First-principles data

Formula; Symmetry; Case; Method; Remark; Result; experiment
yttrium iron gallium carbide (Y2FeGaC); No. 123; -; DFT (r2SCAN); -; magnetic moment 0.0 μB/atom; -
CsTl2BS3; No. 11; -; r²SCAN+rVV10; -; "energy above hull 0.0 meV/atom; cohesive energy 3.79 eV/atom; density 5.59 g/cm³; formation energy with spin-orbit coupling -0.751 eV/atom"; -
LaRuZn4; F-43m; -; OFR2; -; volume 16 Å³/atom; -
LaCu2BiO2Se2; P4mm; +1.5% biaxial strain in the (100) plane, other dimensions held; DFT (PBEsol); without LO-TO splitting; highest zone-center phonon 411 cm-1; -
Ca3Au5Zn6; Pmmn; -; DFT (r2SCAN); -; states at Fermi level with spin-orbit coupling 0.37 per eV per atom; -
zinc oxide (ZnO); No. 186; O vacancy defect, Wyckoff position 2b at (1/3, 2/3, 0.29); r²SCAN with HSE06 band edges; further charges may be stable; "zero phonon line (electron capture at charge +1) 1.23 eV; relaxation energy (electron capture at charge +1) 0.91 eV; mean phonon energy (electron capture at charge +1) 30 meV; lower bound on the Huang Rhys factor (electron capture at charge +1) 30.3; classical barrier to nonradiative capture (electron capture at charge +1) 0.03 eV"; -
nickel phosphide (NiP); No. 63; -; DFT (r2SCAN); -; volume 13 Å³/atom; NiP (Pbca): volume 12.72 Å³/atom (diffraction)
strontium manganese nickel germanide (SrMnNiGe2); No. 22; ordered F222 structure; r²SCAN+rVV10; -; volume 19 Å³/atom; -